Calculated properties

cubic HfRu2Si (Fm-3m, No. 225) / r2SCAN meta-GGA / average Bader volume per Ru atom: 16.9 Å³ / average Bader volume per Hf atom: 11.4 Å³ / average Bader volume per Si atom: 12.9 Å³
C15 LuRh2 (Fd-3m) / GGA-PBE / lattice parameter along the a axis: 7.474 angstrom; vs lab value: a = 7.404 Å (C15)
Sc2Zn3Sn3 (Pmmm) / r2SCAN meta-GGA / unscreened plasma frequency: 5.33 eV / √⟨v_F²⟩: 7.40 ×10⁵ m/s / ρ_0 × λ: 13.8 ×10⁻¹⁶ Ω m² / smallest principal plasma frequency: 5.21 eV / largest principal value of ω_p: 5.55 eV / resistivity scaling figure of merit ρλ for the best axis: 12.5 ×10⁻¹⁶ Ω m²
tetragonal GaSc5Te4 (I4/m, No. 87) / r2SCAN meta-GGA / C11: 126 GPa / C12: 35.1 GPa / C13: 24.1 GPa / C33: 163 GPa / C44: 30.0 GPa / C66: 37.2 GPa
C8H14Cl2Cu2N4S2 (P21/c) / r²SCAN+rVV10 / mean Bader effective charge Q_B of Cu: 0.61 e / mean Bader effective charge Q_B of C: 0.37 e / mean Bader effective charge Q_B of N: -1.31 e / mean Bader effective charge Q_B of H: 0.20 e / mean Bader effective charge Q_B of S: -0.15 e / mean Bader effective charge Q_B of Cl: -0.72 e
orthorhombic AlGaB2Sb4 (Pmm2, No. 25) / HSE06 hybrid DFT / hole effective mass (harmonic mean over directions): 0.156 mₑ / E_mix (ref. GaAl3Sb4 and GaB3Sb4, both Pmm2): 111.5 meV per atom
orthorhombic Sn2AuAgSe4 (Fmm2, No. 42) / r²SCAN+rVV10 / average interband ε₂ between 800 and 2500 nm: 4.5
MoO2(010) [P2_1/c]/Li2S(110) [Fm-3m] junction, coincidence cell 2 / r²SCAN+rVV10 (remark: this method failed a lab check: work of separation) / interface separation energy: 1.01 J/m^2
hexagonal AlMnNd3S7 (P6_3, No. 173) / HSE06 hybrid DFT / high-frequency dielectric constant ε_∞: 6.28 / n: 2.51 / birefringence Δn: 0.015 / reflectivity below the band gap: 0.185 / electronic polarizability volume: 40.6 Å³ per formula unit
triclinic CuB2S4O16 (P-1, No. 2) / r2SCAN meta-GGA / C44: 50.1 GPa / C55: 18.6 GPa / C66: 11.9 GPa / C14: -5.8 GPa / C15: -2.4 GPa / C16: -2.6 GPa
monoclinic SnAg3Y2S6 (C2/m, No. 12) / r2SCAN meta-GGA / light transmittance τ_v of a 10 nm layer: 60 % / energy width ΔE of the hyperbolic window: 0.17 eV / average interband ε₂ between 800 and 2500 nm: 1.9
BaZn2Sn2O7 (I4/mmm) / r2SCAN meta-GGA / C11: 256 GPa / C12: 140 GPa / C13: 111 GPa / C33: 236 GPa / C44: 85.0 GPa / C66: 91.0 GPa
a-SiO2–BaIn interface / r²SCAN with HSE06 band edges (remark: a learned potential made the glass; doubtful) / Schottky barrier height for holes: 6.364 eV
monoclinic SnNpBr5 (P2_1/m, No. 11) / r²SCAN+rVV10 / volume per atom: 32.4 Å³ per atom
cubic AlLiGe (F-43m, No. 216) / GGA-PBEsol / Poisson's ratio (Hill): 0.163 / polycrystalline longitudinal elastic wave velocity v_l: 6.226 km/s / polycrystalline shear wave velocity: 3.953 km/s / θ_D from elastic constants: 497.4 K
orthorhombic Au4AtCl3 (Cmm2, No. 35) / HSE06 hybrid DFT / calculated bandgap energy: 2.09 eV
GeSe(001) [Pnma]/Si(110) [Fd-3m] junction, coincidence cell 2 / r²SCAN+rVV10 / interface separation energy: 1.36 J/m^2 / closest atomic contact across the interface: 2.34 angstrom / interface dipole: -0.684 eV
orthorhombic CoMn3Ta4 (Pmmm, No. 47) / r2SCAN meta-GGA / CIELAB lightness L*: 80 / colour parameter a*: 0.00 / b* coordinate in CIELAB colour space: 0.00 / CIELAB chroma C*: 0.00
orthorhombic AuSc2(201) surface (Pnma, No. 62) / r2SCAN meta-GGA / electron work function: 3.34 eV
SnS2 (R-3m), electrons / HSE06+SOC / Seebeck coefficient S at T = 300 K and doping concentration 1e+18 cm⁻³: -559 μV K⁻¹ / Seebeck coefficient S at T = 300 K and doping concentration 1e+19 cm⁻³: -362 μV K⁻¹ / Seebeck coefficient S at T = 300 K and doping concentration 1e+20 cm⁻³: -175 μV K⁻¹ / Seebeck coefficient S at T = 300 K and doping concentration 1e+21 cm⁻³: -43 μV K⁻¹
bismutocolumbite (bismuth orthoniobate) / r²SCAN+rVV10 / volume per atom: 13.8 Å³ per atom; vs lab value: volume 13.83 Å³/atom (diffraction)
monoclinic Al3InN4 (Cm, No. 8), substitutional Mg on the Al site, site 2a at 0.75 0 0.09, in equilibrium with the phases into which the crystal would decompose / r²SCAN with HSE06 band edges (remark: further charges may be stable) / defect formation energy of the -1 charge state for E_F at the valence band edge: 1.95 eV
anatase titanium(IV) oxide, Fe interstitial / HSE06 hybrid DFT (remark: further charges may be stable) / transition level ε(+4/+3) measured from the VBM: 1.24 eV / transition level ε(+4/+3) measured down from the CBM: 2.44 eV / transition level ε(+3/+2) measured from the VBM: 2.64 eV / transition level ε(+3/+2) measured down from the CBM: 1.04 eV / transition level ε(+2/+1) measured from the VBM: 3.62 eV / transition level ε(+2/+1) measured down from the CBM: 0.06 eV
Heusler MnRh2Ge(331) surface / r2SCAN meta-GGA / electron work function: 4.37 eV